Measured properties

composition & method & cell volume V \\
\hline
RbB6H6 (Fm-3, Z = 8, diffraction) & experiment & 1277 Å³, or 12.28 Å³ per atom \\
Pr2MoC2 (P42/mnm, 20 atoms per cell, diffraction) & experiment & 348.9 Å³, or 17.44 Å³ per atom \\